Calculated properties

Within r2SCAN, Al5Sb3Te3 in Pmm2 (remark: without LO-TO splitting) is found to have a top zone-centre optical mode of 360 1/cm.
tetragonal Cu1 Na1 Se4 Sn1 Zn1 in #82 was studied in PBEsol (remark: without LO-TO splitting), where its top zone-centre optical mode equals 226 1/cm.
MnIr2 in Cmmm (+3.6% uniaxial strain along [010], other dimensions held) was studied in r2SCAN (remark: without LO-TO splitting), where its top zone-centre optical mode equals 230 1/cm.
Within r2SCAN, UCo2P2 in P4/nmm (remark: without LO-TO splitting) is found to have a top zone-centre optical mode of 400 1/cm.
Within r2SCAN, tetragonal Ag2 Mg1 S4 Si1 in #121 (remark: without LO-TO splitting) is found to have a top zone-centre optical mode of 504 1/cm.
rhombohedral Ir1 O2 Pd1 in #166 was studied in PET-OMAD-S (machine-learned potential) (remark: without LO-TO splitting), where its top zone-centre optical mode equals 660 1/cm.
tetragonal In2 Pt5 Sc1 in #139 was studied in PET-OMat-S (machine-learned potential) (remark: without LO-TO splitting), where its top zone-centre optical mode equals 232 1/cm.
Within PBEsol, orthorhombic Al1 In2 La3 Y3 Zn3 in #44 (remark: without LO-TO splitting) is found to have a top zone-centre optical mode of 237 1/cm.
Within SevenNet-0 (machine-learned potential), monoclinic F1 Mg1 O1 in #12 (remark: without LO-TO splitting) is found to have a top zone-centre optical mode of 817 1/cm.
Within PBEsol, tetragonal Mg1 Se3 Zn2 in #119 ((001) plane strained biaxially by -1%) (remark: without LO-TO splitting) is found to have a top zone-centre optical mode of 326 1/cm.
monoclinic yttrium dicarbide in #12 was studied in r2SCAN (remark: without LO-TO splitting), where its top zone-centre optical mode equals 1754 1/cm.
MoGeSi in P4/mmm was studied in vdW-DF2 (remark: without LO-TO splitting), where its top zone-centre optical mode equals 363 1/cm.
Within PBEsol, tetragonal Au3 Li1 Lu4 in #123 (remark: without LO-TO splitting) is found to have a top zone-centre optical mode of 346 1/cm.
trigonal C4 Nb1 Si1 Zr2 in #156 was studied in MACE-MPA-0 (machine-learned potential) (remark: without LO-TO splitting), where its top zone-centre optical mode equals 579 1/cm.
layered Li2MnO3 was studied in r²SCAN+U (remark: without LO-TO splitting), where its top zone-centre optical mode equals 647 1/cm. In the lab, it shows a highest zone-centre phonon of 603 cm⁻¹ (monoclinic layered, powder, 300 K, micro-Raman).
Within r2SCAN, Ba7Rh(BO3)6 in R-3 (remark: without LO-TO splitting) is found to have a top zone-centre optical mode of 1322 1/cm.
nine-layer rhombohedral barium ruthenium trioxide was studied in PBEsol (remark: without LO-TO splitting), where its top zone-centre optical mode equals 672 1/cm. In experiments on it, the highest zone-centre phonon is 625 cm⁻¹ (9-layer polytype, single crystal, 300 K, Raman scattering).
Within LDA, tetragonal Cd4 S2 Se1 Te1 in #82 (remark: without LO-TO splitting) is found to have a top zone-centre optical mode of 282 1/cm.
Within r²SCAN+rVV10, tetragonal I5 K1 Pb2 in #140 (remark: without LO-TO splitting) is found to have a top zone-centre optical mode of 114 1/cm.
orthorhombic Au2 Cu1 Ta4 in #65 was studied in r2SCAN (remark: without LO-TO splitting), where its top zone-centre optical mode equals 280 1/cm.
orthorhombic Co2 Cu1 Ge4 Mn1 Sc2 in #21 was studied in MACE-MPA-0 (machine-learned potential) (remark: without LO-TO splitting), where its top zone-centre optical mode equals 292 1/cm.
monoclinic Au1 Cr1 Te4 in #10 was studied in PBEsol (remark: not the ground state; without LO-TO splitting), where its top zone-centre optical mode equals 241 1/cm.
Within PBEsol, tetragonal Ag1 In3 Sb2 Te2 in #115 (remark: without LO-TO splitting) is found to have a top zone-centre optical mode of 178 1/cm.
Within PBEsol, monoclinic Li1 Na2 S3 Sb1 Se1 in #8 (remark: without LO-TO splitting) is found to have a top zone-centre optical mode of 377 1/cm.